* stishovite (silicon dioxide): r²SCAN calculated Eg 6.31 eV [experiment: optical gap = 8.75 eV (single crystal, 290 K, optical absorption threshold)]
* AlB2N3 in I-4m2: PBE (remark: doubtful) directional harmonic mean hole mass ⟨1/mh*⟩⁻¹ 0.799 m₀
* alpha-lithium metaaluminate in R-3m, uniaxial strain ε = -1.5% along [0001]: rigid-ion Morse (force field) lowest optical phonon frequency at Γ (imaginary shown as negative) 317.1 cm-1
* In4Sb3P in P-43m: PBE (remark: doubtful: it includes the strain energy of another functional's geometry) energy relative to the composition-weighted average of InP and InSb in their F-43m forms 35.44 meV atom⁻¹
* sodium rhenate(VII) in Cmcm: r2SCAN+rVV10 mean atomic volume 15.6 Å³/atom
* SnSrSeS in Pmm2, gap: own, wavelength: 589, thickness: 500: r2SCAN with independent particles and r2SCAN+rVV10's gap, at long wavelengths independent-particle refractive index in the long-wavelength limit 3.47, long-wavelength birefringence in the independent-particle approximation 0.899
* LuSeF in Pnma: r²SCAN ΔHf -3.07 eV/atom
* SbBO4 in I41/a: r²SCAN ρ 6.47 g/cm^3, atomisation energy per atom 5.00 eV/atom
* Ti2Cu2In in P4/mbm: r²SCAN largest site-resolved magnetic moment 0.47 μ_B, saturation magnetic polarisation Js 0.00 T, absolute DOS spin polarization at EF 0.0 %, FM stabilisation energy against the most favourable competing order -7 meV per magnetic atom
* 1T-PtSSe, two-dimensional structure, 1 monolayer: rev-vdW-DF2 energy of cleavage 0.48 J m-2
* NaKSO4 in P3m1: r²SCAN ρ 2.72 g/cm^3, energy relative to competing phases 14 meV atom⁻¹, atomisation energy per atom 4.32 eV/atom
* GaInP2 in P3m1, uniaxial strain ε = +1.2% along [0001]: PBEsol calculated minimum direct energy gap 0.569 eV [experiment: unstrained Ga0.5In0.5P (alloy, F-43m): band gap = 1.85 eV (direct)]